First-principles data

AgBa2TeO6 (space group I4/m) / r2SCAN and HSE06 / electronic permittivity 5.38 / ionic permittivity 12.5 / refractive index 2.32 / birefringence 0.416 / reflectance below the gap 0.158 / electronic polarisability 20.9 Å³ per formula unit
Rb3CO3F (space group R-3c) / DFT-HSE06 / electronic permittivity 2.23 / refractive index 1.49 / birefringence 0.076 / reflectance below the gap 0.039 / electronic polarisability 10.4 Å³ per formula unit
Cu2KH3Se2O10 (space group C2/m) / r2SCAN and HSE06 (remark: has imaginary modes) / electronic permittivity 2.96 / refractive index 1.72 / birefringence 0.072 / reflectance below the gap 0.070 / electronic polarisability 19.3 Å³ per formula unit / highest polar longitudinal frequency 3573 cm-1
Ca3Sn2O7 (space group Cmc21) / DFT-HSE06 / electronic permittivity 3.57 / refractive index 1.89 / birefringence 0.015 / reflectance below the gap 0.095 / electronic polarisability 17.2 Å³ per formula unit
NiSrTeO6 (space group P312) / DFT-HSE06 / electronic permittivity 4.28 / refractive index 2.07 / birefringence 0.442 / reflectance below the gap 0.121 / electronic polarisability 14.8 Å³ per formula unit
manganese(III) phosphate (space group C2/c) / DFT-HSE06 / electronic permittivity 3.57 / refractive index 1.89 / birefringence 0.203 / reflectance below the gap 0.095 / electronic polarisability 7.29 Å³ per formula unit [experiment: MnPO4 (purpurite, Pnma): refractive index 1.85 (single crystal, at 589 nm, least principal value), size of the birefringence 0.07 (at 589 nm)]
SbP5 (space group Cm) / r2SCAN and r2SCAN+rVV10 / electronic permittivity 12.1 / ionic permittivity 0.55 / refractive index 3.47 / birefringence 0.501 / reflectance below the gap 0.306 / electronic polarisability 26.2 Å³ per formula unit
RhAsTe (space group P213) / DFT-r2SCAN / electronic permittivity 21.9 / ionic permittivity 4.87 / refractive index 4.68 / birefringence 0.000 / reflectance below the gap 0.420 / electronic polarisability 12.5 Å³ per formula unit
Sn4CaSr3O12 (space group Pm) / DFT-r2SCAN / electronic permittivity 3.98 / ionic permittivity 12.1 / refractive index 1.99 / birefringence 0.008 / reflectance below the gap 0.110 / electronic polarisability 31.1 Å³ per formula unit
praseodymium orthotantalate (space group P21/c) / DFT-r2SCAN / electronic permittivity 4.67 / refractive index 2.16 / birefringence 0.046 / reflectance below the gap 0.135 / electronic polarisability 10.6 Å³ per formula unit
Cr3BO6 (space group Pnma) / r2SCAN+U and HSE06 / electronic permittivity 4.53 / ionic permittivity 4.29 / refractive index 2.13 / birefringence 0.053 / reflectance below the gap 0.130 / electronic polarisability 11.9 Å³ per formula unit
MgBa2Sb2 (space group Ibam) / r2SCAN and r2SCAN+rVV10 / electronic permittivity 8.72 / ionic permittivity 8.84 / refractive index 2.95 / birefringence 0.202 / reflectance below the gap 0.244 / electronic polarisability 32.2 Å³ per formula unit
γ-tellurium dioxide / DFT-r2SCAN / electronic permittivity 4.56 / ionic permittivity 10.6 / refractive index 2.14 / birefringence 0.114 / reflectance below the gap 0.131 / electronic polarisability 6.16 Å³ per formula unit [experiment: TeO2 (P41212): refractive index 2.35; TeO2 (alpha, tetragonal paratellurite, P41212): electronic permittivity 5.38 (single crystal, along c, 300 K, FT-IR reflectance); TeO2 (tellurite, Pbca): size of the birefringence 0.35 (single crystal, at 671 nm)]
In2Zn2S5 (space group P63mc) / r2SCAN and r2SCAN+rVV10 / electronic permittivity 7.28 / ionic permittivity 5.14 / refractive index 2.70 / birefringence 0.176 / reflectance below the gap 0.211 / electronic polarisability 31.7 Å³ per formula unit
MoTaCa2O6 (space group P21/c) / HSE06, on the structure from r2SCAN+U / electronic permittivity 4.76
sodium bromate (space group P213) / r2SCAN+D3 / electronic permittivity 2.72
FeLiAs2O7 (space group C2) / DFT-HSE06 / electronic permittivity 3.48 / refractive index 1.86 / birefringence 0.032 / reflectance below the gap 0.091 / electronic polarisability 13.9 Å³ per formula unit
Bi3AsS3 (space group P21/m) / r2SCAN and r2SCAN+rVV10 (remark: has imaginary modes) / electronic permittivity 24.1 / refractive index 4.91 / birefringence 1.848 / reflectance below the gap 0.438 / electronic polarisability 40.1 Å³ per formula unit / highest polar longitudinal frequency 301 cm-1
CrGaCu2O4 (space group P-3m1) / r2SCAN+U and HSE06 / electronic permittivity 5.20 / ionic permittivity 3.61 / refractive index 2.28 / birefringence 0.260 / reflectance below the gap 0.152 / electronic polarisability 12.1 Å³ per formula unit
SrSnWO6 (space group P-31c) / DFT-r2SCAN / electronic permittivity 3.86 / ionic permittivity 12.0 / refractive index 1.97 / birefringence 0.300 / reflectance below the gap 0.106 / electronic polarisability 15.2 Å³ per formula unit
BeZnTe2 (space group Pmn21) / r2SCAN and r2SCAN+rVV10 / electronic permittivity 7.38 / ionic permittivity 1.94 / refractive index 2.72 / birefringence 0.034 / reflectance below the gap 0.213 / electronic polarisability 16.3 Å³ per formula unit
Mn2Rb3Cl7 (space group I4/mmm) / DFT-HSE06 / electronic permittivity 2.79 / refractive index 1.67 / birefringence 0.022 / reflectance below the gap 0.063 / electronic polarisability 29.4 Å³ per formula unit
CaMo2O4 (space group Pmmn) / r2SCAN+U and HSE06 / electronic permittivity 5.22 / ionic permittivity 5.25 / refractive index 2.28 / birefringence 0.585 / reflectance below the gap 0.153 / electronic polarisability 13.1 Å³ per formula unit
Co(H2PO4)2·2H2O (space group P21/c) / DFT-HSE06 / electronic permittivity 2.48 / refractive index 1.57 / birefringence 0.066 / reflectance below the gap 0.050 / electronic polarisability 14.5 Å³ per formula unit